Simulation summary

As₂CuF₇ (Cm)
functional: r2SCAN+rVV10
net magnetic moment μ: 0.00 μ_B/atom

AlBr₂Cl₂Cu (C2)
functional: r2SCAN+D4
average volume per atom: 26.3 A^3/atom

half-Heusler ScAuSn (F-43m)
functional: GW (G0W0@PBE)
theoretical minimum direct band gap: 1.680 eV

In₃PSb₂ (P3m1), (112̄0) face, 9.1 Å thin film
functional: PBE
average distance from each atom to its closest neighbor: 2.711 Å
slab thickness between the outermost nuclei: 7.755 Å
smallest interatomic separation: 2.548 Å

rocksalt LaP (Fm3̄m), +1.5% axial strain in the [001] direction
functional: PBE+D3
DOS near EF (about ±0.2 eV): 0.090 states/eV per atom
strain-induced change in total energy: 2.802 meV atom⁻¹
longitudinal stress in uniaxial tension (+) or compression (−): 2.260 GPa

HfFeRu2 (Fm-3m)
functional: r2SCAN
net magnetic moment μ: 1.07 μ_B/atom

ordered SiI₀.₅Br₀.₅ (P3m1)
functional: r2SCAN+D4
net magnetic moment μ: 0.00 μ_B/atom

CsNiO₂ (I4̄2d), start: r²SCAN
functional: G0W0@r2SCAN
G0W0 quasiparticle band gap (r2SCAN starting point): 1.65 eV
minimum spin-conserving direct band gap (r2SCAN+G0W0): 1.72 eV
exchange splitting of the conduction band minimum from G0W0 on top of r2SCAN: 0.00 eV
spin splitting ΔE_VBM (G₀W₀/r²SCAN): 0.00 eV

NbO (Pm3̄m), double counting: following, kelvin: 600
functional: PBEsol+DMFT at 600 K
share of the density of states projected onto magnetic ions at the poorer gap edge in dynamical mean-field theory (0 if there is no gap or a wide band sets it): 0.0 %

MgN₄TiV₂ (Pnnm)
functional: r2SCAN
E_form: -1.45 eV per atom

ordered Sc₀.₅Al₀.₅N (R3m), -1.6% axial strain in the [11̄00] direction
functional: BLYP
remark: doubtful
directionally averaged hole effective mass (harmonic mean): 2.225 m₀

GeIrPd (P6₃/mmc), at 16 GPa
functional: PBEsol
DOS near EF (about ±0.2 eV): 0.485 states/eV per atom

B2 AlRu
functional: r2SCAN
average volume per atom: 13.3 A^3/atom
experiment: volume 13.39 Å³/atom (diffraction)

w-BN
functional: PBEsol on HSE06 bands+SOC
hole mobility perpendicular to the c axis at 300 K: 552.8 cm2/V·s
hole mobility μh along [001] at 300 K: 361.2 cm2/V·s
average hole mobility in the strained plane at 300 K: 457.0 cm2/V·s
μp normal to the strained plane at 300 K: 552.8 cm2/V·s
experiment: BN (cubic, F-43m): hole mobility 500 cm²/(V s) (5e+18 carriers per cm³, Hall mobility, p-type), hole mobility 500 cm²/(V s) (300 K)

N-phase NaNbO₃
functional: PBE
unit-cell parameter a: 5.547 Å
unit-cell parameter c: 13.92 Å
mass density: 4.404 g/cm3
average distance from each atom to its closest neighbor: 2.002 Å
mean bond length at the Na site for 6-fold coordination: 2.497 Å
experiment: a = 5.481, c = 13.685 Å (12 K, neutron powder diffraction); NaNbO3 (lueshite, Pbcm): density 4.44 g/cm³

ClF₄K₂La (P4/mmm)
functional: r2SCAN
mass density: 3.43 g/cm3

cubic BAs (F-43m)
functional: PBEsol
average volume per atom: 13.6 A^3/atom
experiment: volume 13.63 Å³/atom (diffraction)

C₂ScTa (R3̄m)
functional: r2SCAN
mass density: 8.87 g/cm3
E_hull (compound itself excluded from the hull): -38 meV atom⁻¹
atomization energy per atom: 7.63 eV per atom
DOS at EF: 0.12 per eV per atom

IIn (Cmcm)
functional: r2SCAN+rVV10
theoretical smallest direct gap: 1.40 eV

Sc2SbAs (R-3m)
functional: r2SCAN+rVV10
mass density: 5.26 g/cm3
E_hull (compound itself excluded from the hull): 18 meV atom⁻¹
atomization energy per atom: 4.92 eV per atom
DOS at EF: 0.15 per eV per atom

Se₂Te (P4₃2₁2), biaxial ε∥ = -1%, (110) plane
functional: PET-OMAD-S (machine-learned potential)
strain-induced change in total energy: 1.465 meV atom⁻¹
mean in-plane stress σ∥ (positive = tensile): -0.824 GPa

Hg (Fd3̄m)
functional: PBE
mass density: 9.97 g/cm3
E_hull (compound itself excluded from the hull): 7 meV atom⁻¹
atomization energy per atom: 0.18 eV per atom
experiment: Hg (solid, R-3m): density 14.26 g/cm³ (solid), cohesive energy 0.67 eV per atom (0 K)

CoF₁₁NaZr₂ (C2/m), oxygen substitutional on fluorine (site 5 of 5), O doping level: 9.09%
functional: PBE0
theoretical largest spacing between adjacent energy levels near the Fermi level: 2.850 eV
theoretical HOMO-LUMO gap: 2.433 eV
net μ_spin per cell: 4 Bohr magnetons
maximum local spin moment: 3.337 Bohr magnetons

BiO₆RbV₂ (P4/mmm)
functional: r2SCAN+U
largest atomic magnetic moment: 0.70 Bohr magnetons
magnetic polarization J: 0.00 T
energy gain of the FM state over the most stable alternative spin configuration: -23.5 meV per magnetic atom

B₂FeO₄ (P1̄), element: Fe
functional: PBEsol+U+V (U and V by linear response)
maximum local magnetic moment (PBEsol+U+V): 3.47 Bohr magnetons

delta-GaSe (P6₃mc), two-dimensional (2D) nanosheet, 3-layer-thick film
functional: r2SCAN+D3(BJ)-ATM
energy of cleavage: 0.22 J m-2

ordered Hf₀.₅Ti₀.₅Ga (P4/mmm)
functional: PBE
average volume per atom: 17.2 A^3/atom

InReO4 (I41/a)
functional: r2SCAN+rVV10
net magnetic moment μ: 0.00 μ_B/atom

RbBe2F5 (P321)
functional: HSE06, on the structure from r2SCAN
ion-clamped dielectric constant from the HSE06 hybrid functional: 1.78

gamma AlTi, at 4 GPa
functional: vdW-DF-cx
average volume per atom: 15.4 A^3/atom

Cu₄Si₄Ta₅ (I4/m)
functional: PBE
mass density: 11.25 g/cm3
E_hull (compound itself excluded from the hull): -43 meV atom⁻¹
atomization energy per atom: 6.06 eV per atom
DOS at EF: 0.28 per eV per atom

GaHSnSr (P3m1)
functional: PBEsol
bulk modulus B0: 44 GPa